DFT results

Calculations on monoclinic VZnSi₂O₆ (space group C2/c) with r²SCAN+U yield a mean atomic volume of 11.2 Å³/atom.
With PBEsol, we obtain for tetragonal ordered Sn₀.₂₅Si₀.₂₅Ge₀.₅ (space group P4̄m2) a mean atomic volume of 24.6 Å³/atom.
With r²SCAN+rVV10, we obtain for monoclinic HoLa₂Rb₃Te₆ (space group C2/m) a mean atomic volume of 39.1 Å³/atom.
With r2SCAN, we obtain for tetragonal IrLaPO (space group P4/nmm) a mean atomic volume of 17.4 Å³/atom.
Calculations on Ta2ReCoAl2 (space group C2/m) with r2SCAN yield a mean atomic volume of 14.9 Å³/atom.
With r²SCAN+rVV10, we obtain for monoclinic ThCaBr₆ (space group C2/m) a mean atomic volume of 35.3 Å³/atom.
In the lab, C12H10Dy2O16 (P-1) shows a volume of 10.23 Å³/atom (293 K, diffraction). Calculations on C12H10Dy2O16 (space group P-1) with r²SCAN+rVV10 yield a mean atomic volume of 9.8 Å³/atom.
Calculations on orthorhombic TaW₂TiSi₄ (space group Pmm2) with r2SCAN yield a mean atomic volume of 14.9 Å³/atom.